rhombohedral MgCd$_{2}$MoO$_{6}$ (space group R3, rhombohedral)
functional: r2SCAN with independent particles and HSE06's gap, where absorption reaches 1 per μm
remark: by direct transitions alone, 0.24 eV above the indirect gap
photon energy at which absorption reaches 1 per μm: 3.41 eV

monoclinic Fr$_{4}$Sb$_{2}$S$_{5}$ (space group Cm, monoclinic)
functional: r2SCAN+rVV10
formation energy: -0.99 eV/atom

tetragonal ThAu$_{2}$Al$_{2}$ (space group P4/nmm, tetragonal)
functional: DFT (r2SCAN)
formation energy: -0.77 eV/atom

cubic BaGa$_{3}$SCl$_{3}$ (space group Pm$\bar{3}$m, cubic)
functional: r2SCAN+D3
formation energy: -1.09 eV/atom

tetragonal Cu$_{3}$Ga$_{3}$Se$_{4}$Br$_{4}$ (space group P$\bar{4}$, tetragonal)
functional: DFT (r2SCAN)
density: 4.88 g/cm³
energy above competing phases: 1 meV/atom
cohesive energy: 3.21 eV/atom

hexagonal RbVF$_{3}$ (space group P6$_{3}$/mmc, hexagonal)
functional: hybrid DFT (HSE06)
magnetic moment: 0.00 μB/atom

monoclinic Sb$_{2}$Te$_{3}$ (space group C2/m, monoclinic)
functional: r2SCAN+rVV10
volume: 33.3 Å³/atom
experimental value: Sb2Te3 (R-3m): volume = 31.97 Å³/atom (302 K, diffraction)

YBr4O(ClO2) (space group Pc)
functional: r2SCAN, of the electrons alone
birefringence: 0.861
refractive index: 2.100

defect chalcopyrite HgGa$_{2}$Te$_{4}$
functional: HSE06 with spin-orbit coupling
calculated band gap: 1.21 eV

tetragonal KNa$_{2}$Li$_{2}$Bi$_{4}$ (space group I4/mmm, tetragonal)
functional: r2SCAN+rVV10
share of sunlight that a flat surface absorbs: 30 %
plasmonic quality −ε1/ε2 at 555 nm: 6.18
reflectance at 555 nm: 72 %
contrast of the reflectance between polarisations at 555 nm: 71 points

cadmium-doped GaSe with a dopant concentration of 10^18 cm⁻³, grown at 900 °C and anion share 1
functional: VASP (PBEsol)
log10 of the holes per cm³: 17.79
log10 of the compensating charge per cm³: 16.94
supersaturation: -0.110 eV

tetragonal K$_{2}$LaClF$_{4}$ (space group P4/mmm, tetragonal)
functional: r2SCAN+rVV10
volume: 19.2 Å³/atom